Calculated properties

Al3Ti in P63/mmc by PBE -> bulk modulus K 104 GPa; vs measured: Al3Ti (I4/mmm): bulk modulus 97 GPa (ultrasonic pulse echo)